First-principles data

Task: estimate the HSE06 result for Sr3CaO4 [R-3m].
Answer: theoretical E_g^dir 5.00 eV

Q: What does PBE0 give for SrBi2F8 [R-3m]?
A: The theoretical E_g^dir is 7.81 eV, the mass per unit volume is 7.12 g cm⁻³ and the energy above the lowest-energy combination of other phases is 62 meV per atom.

Q: What does optB86b-vdW give for SnGaBr3 [R-3, No. 148]?
A: The theoretical E_g^dir is 1.86 eV.

Q: What does HSE06 give for CrSeCl [Pmmn, No. 59]?
A: The theoretical E_g^dir is 1.27 eV.

Q: What does r2SCAN+rVV10 give for ordered K1.5Li0.5Ti2O5 [Cmcm, No. 63]?
A: The theoretical E_g^dir is 3.57 eV.

Q: What does HSE06+D3 give for MoSCl [F-43m]?
A: The theoretical E_g^dir is 1.91 eV, the mass per unit volume is 5.01 g cm⁻³ and the energy above the lowest-energy combination of other phases is -22 meV per atom.

Task: estimate the HSE06 result for Na2KBN2 [I4/mmm, No. 139].
Answer: theoretical E_g^dir 3.57 eV

Q: What does r2SCAN give for Mg6N2Te3 [I4/mmm, No. 139]?
A: The theoretical E_g^dir is 2.08 eV.

Task: estimate the r2SCAN+rVV10 result for EuLuO2(OH)2 [P21/m].
Answer: theoretical E_g^dir 0.32 eV

Task: estimate the PBE0 result for Li2CO3 [P3_121, No. 152].
Answer: theoretical E_g^dir 8.67 eV, mass per unit volume 2.10 g cm⁻³ and energy above the lowest-energy combination of other phases 21 meV per atom
Experimentally, Li2CO3 (C2/c) has an optical gap of 7.5 eV (roughly, between 7.1 and 7.6 eV by the onset's assumed shape, at 295 K, by reflection electron energy loss spectroscopy). Experimentally, Li2CO3 (zabuyelite, C2/c) has a density of 2.1 g/cm³ (single crystal, calculated from unit cell, X-ray density).

Task: estimate the HSE06 result for PbF2 [P6_3/mmc, No. 194].
Answer: theoretical E_g^dir 5.61 eV
Experiment gives PbF2 (cubic, Fm-3m) a band gap of 5.0 eV.

Task: estimate the r2SCAN+rVV10 result for ordered K0.5Li0.5BeF3 [P2_1, No. 4].
Answer: theoretical E_g^dir 7.97 eV

Q: What does HSE06 give for CuMgP [Pnma, No. 62]?
A: The theoretical E_g^dir is 1.44 eV.

Task: estimate the r2SCAN result for MoK2O4 [Pna2_1, No. 33].
Answer: theoretical E_g^dir 4.99 eV

Q: What does r2SCAN+D4 give for WTe2O7 [Pmn2_1, No. 31]?
A: The theoretical E_g^dir is 3.73 eV.

Task: estimate the r2SCAN result for ordered Cs0.5K0.5PbF3 [I-42m, No. 121].
Answer: theoretical E_g^dir 3.85 eV

Q: What does r2SCAN+rVV10 give for MnSbO4 [I41/a]?
A: The theoretical E_g^dir is 0.72 eV.

Q: What does HSE06 give for 1T-ZrS2?
A: The theoretical E_g^dir is 2.39 eV.

Task: estimate the r2SCANh result for ramsdellite TiO2 [Pnma, No. 62].
Answer: theoretical E_g^dir 3.97 eV, mass per unit volume 3.93 g cm⁻³ and energy above the lowest-energy combination of other phases 61 meV per atom
Experimentally, it has a density of 3.87 g/cm³ (TiO2-R (ramsdellite)). Experimentally, TiO2 (anatase, I41/amd) has a smallest direct gap of 3.5 eV.

Task: estimate the HSE06 result for L-SbOF [Pnma, No. 62].
Answer: theoretical E_g^dir 4.48 eV

Q: What does r2SCAN+U give for Na4Mn3Si2O9 [Cm]?
A: The theoretical E_g^dir is 2.28 eV.

Q: What does HSE06 give for Zn3BaLiAs3 [R3m, No. 160]?
A: The theoretical E_g^dir is 1.11 eV.

Q: What does HSE06 give for 2H-AlP?
A: The theoretical E_g^dir is 3.22 eV.
Experimentally, AlP (F-43m) has a smallest direct gap of 3.62 eV (experimental value from Madelung's handbook).

Task: estimate the r2SCAN+rVV10 result for CrCs2I4 [P2_1/m, No. 11].
Answer: theoretical E_g^dir 0.41 eV

Q: What does HSE06 give for BeCaSiO4 [I-4, No. 82]?
A: The theoretical E_g^dir is 7.66 eV.

Q: What does r2SCAN give for ReLi2O4 [I4_1md, No. 109]?
A: The theoretical E_g^dir is 0.92 eV.

Task: estimate the HSE06 result for RbSeO2F [P21/m].
Answer: theoretical E_g^dir 4.97 eV

Task: estimate the HSE06 result for AgCsI2 [P4/nmm, No. 129].
Answer: theoretical E_g^dir 3.14 eV, mass per unit volume 4.64 g cm⁻³ and energy above the lowest-energy combination of other phases 18 meV per atom

Q: What does r2SCAN give for MgLaNSe [P3m1, No. 156]?
A: The theoretical E_g^dir is 3.11 eV.

Task: estimate the HSE06 result for AgI4Br5 [C2, No. 5].
Answer: theoretical E_g^dir 1.80 eV

Q: What does r2SCAN+rVV10 give for YbCl2 [Fm-3m, No. 225]?
A: The theoretical E_g^dir is 0.85 eV.

Q: What does HSE06 give for Ti2Y2O5Se2 [I4/mmm, No. 139]?
A: The theoretical E_g^dir is 1.30 eV.